DFT results

optB88-vdW predicts that the (110) facet of CuPt₂Ti [P4/mmm] (film 6.8 angstroms in thickness) has a work function φ of 5.1 eV. r2SCAN+rVV10 predicts that I₂Se₂TiV [Imm2] has a number of electrons in occupied 3d states per Ti atom of 2.7, a barycentre of the filled part of the Ti 3d band referenced to the valence band edge Ev of -2.32 eV, a number of electrons in occupied 3d states per V atom of 3.7, a barycentre of the filled part of the V 3d band referenced to the valence band edge Ev of -1.82 eV, a number of electrons in occupied 4p states per Se atom of 4.5 and a barycentre of the filled part of the Se 4p band referenced to the valence band edge Ev of -3.00 eV. r2SCAN meta-GGA gives Al₃AsGa₄P₆ [R3m] ((101̄0) biaxial strain, ε = +1%) an effective mass of electrons of 0.38 m0. HSE06 hybrid DFT gives a Zr–S defect pair (Zr_{Hf}–S_{O}) in m-HfO₂ a charge-state transition level (+4/+2) referenced to the VBM of 1.42 eV, a charge-state transition level (+4/+2) under the CBM of 4.26 eV, a charge-state transition level (+2/0) referenced to the VBM of 2.03 eV, a charge-state transition level (+2/0) under the CBM of 3.66 eV, a charge-state transition level (0/-1) referenced to the VBM of 5.29 eV and a charge-state transition level (0/-1) under the CBM of 0.39 eV. r2SCAN+U predicts that NiCr(PO4)2 [P21/m] has a maximum sphere-projected spin moment of 1.81 μ_B. r2SCAN meta-GGA predicts that CuInLa₂ [Fm3̄m] has a density of states at the Fermi level of 0.88 per eV per atom. revPBE predicts that MnSiO3 [P21/c] has a spin moment of manganese of 3.85 μ_B. r2SCAN meta-GGA gives Ag₃CoZn₄ [P4/mmm] a density of 9.233 g/cm³, a mean nearest-neighbour distance of 2.648 Å, a unit cell dimension a of 2.878 Å and a mean distance d_avg of the 12 nearest atoms from the Co site of 2.596 Å. r2SCAN meta-GGA predicts that GeIn₄O₃ [I4/mmm] has an average volume per atom of 17 Å³/atom. r2SCAN+rVV10 gives AsCl₂PSr₄ [P2/m] a minimum Sr–P interatomic distance of 2.99 Å, a minimum Sr–As interatomic distance of 3.02 Å and a minimum Sr–Cl interatomic distance of 3.20 Å. r2SCAN+rVV10 predicts that HgCdS2 [P3m1] has an EFG Vzz (Cd) of 0.93 ×10²¹ V/m² and an electric field gradient asymmetry η at the cadmium nucleus of 0.00. HSE06 hybrid DFT predicts that Al₃Ir₂ [I4/mmm] has a lowest ω_opt(Γ) (< 0 if imaginary) of 113.9 1/cm. r2SCAN meta-GGA predicts that Mn₂Pu [R3̄m] has a number of electrons in occupied 6d states per Pu atom of 3.0, a band center ε_6d − EF of occupied Pu states of -2.25 eV, a number of electrons in occupied 5f states per Pu atom of 5.3, a band center ε_5f − EF of occupied Pu states of -1.24 eV, a number of electrons in occupied 3d states per Mn atom of 5.6 and a band center ε_3d − EF of occupied Mn states of -2.88 eV. r2SCAN meta-GGA predicts that La2Sc3Pt4 [P21/c] has a calculated Eg (with SOC) of 0.00 eV. r2SCAN meta-GGA predicts that LiSe₂V [R3m] has an effective mass of electrons of 1.05 m0. r2SCAN meta-GGA predicts that Mn3Co3Ga2 [Pmmm] has a density of states at the Fermi level of 0.53 per eV per atom. r2SCAN meta-GGA predicts that Ir₅Ta₄Zr [P4/mmm] has a zirconium 4d density of states at the Fermi energy per eV per zirconium atom of 1.00, a tantalum 5d density of states at the Fermi energy per eV per tantalum atom of 0.95 and an iridium 5d density of states at the Fermi energy per eV per iridium atom of 0.40. r2SCAN meta-GGA gives AuPdSb [I4mm] a 400–700 nm absorption cross section per volume of a sphere in water in the small-particle limit of 15 μm²/μm³ and a 700–1350 nm absorption cross section per volume of a sphere in water in the small-particle limit of 5.0 μm²/μm³. r2SCAN+rVV10 gives Pm-3m SrTl(100) on Fm-3m TaN(100), fit 2 an ideal work of separation of 1.27 J/m2, a minimum atom–atom distance between film and substrate of 2.51 Å and a contact potential difference Φ(film) − Φ(substrate) of 0.803 eV. r2SCAN meta-GGA predicts that Al₄Cr₂Sc [I4/mmm] has a CIE L* of 76, a CIELAB a* of 2, a CIELAB b* of 0.00 and a chroma in the CIE L*a*b* colour space of 2. r2SCAN meta-GGA gives BaCV [Cm] a ΔHf of -0.3 eV per atom. In the lab, Se4SrTb2 (Pnma) shows a density of 6.14 g/cm³ (CaFe2O4 type, X-ray density). r2SCAN+rVV10 predicts that Se₄SrTb₂ [Pnma] (remark: 4f levels left out) has a ΔE_hull of 0.0 meV/atom and a density of 6.20 g/cm³. r2SCAN+rVV10 predicts that Rb6O2BrCl [Cmmm] has a ΔHf of -1.5 eV per atom. r2SCAN meta-GGA predicts that Fe8Si2B3 [Pmmn] has a ΔHf of -0.2 eV per atom. r2SCAN meta-GGA predicts that Ba₃Ga₂Zn₄ [C2/m] has a real permittivity ε′ at 633 nm of -7.4 and an ε″(633 nm) of 8.1. In the lab, Be3N2 (Ia-3) shows a band gap of 3.8 eV (film, ellipsometry). r2SCAN+rVV10 predicts that Be₃N₂ [P6₃/mmc] has a calculated Eg of 4.0 eV. HSE06 hybrid DFT gives AgBr₅CdRb₂ [Cmc2₁] a calculated min. direct gap of 3.13 eV and a calculated Eg (with SOC) of 3.11 eV. r2SCAN meta-GGA gives InAl6P4Sb3 [Cm] (remark: doubtful) a harmonic average of the effective mass of holes over crystal directions of 0.357 m0. r2SCAN meta-GGA gives GeRuSiY [P2₁/m] a ΔHf of -0.9 eV per atom. r2SCAN+rVV10 gives the (0001) surface of CrSiTe3 [R-3] (ending in 3 Te over Si) a μ_loc (topmost Cr atoms) of 3.20 μ_B. HSE06 + spin-orbit coupling predicts that Ag₃P₇Sn [P2₁/m] has a Seebeck coefficient at zero doping and 600 K with 1/τ(E) ∝ DOS(E) of -430 uV/K and a Seebeck coefficient at zero doping and 900 K with 1/τ(E) ∝ DOS(E) of -260 uV/K. r2SCAN+U gives CoO₆P₂ [C2/c] a minimum P–O interatomic distance of 1.48 Å and a minimum Co–O interatomic distance of 2.04 Å.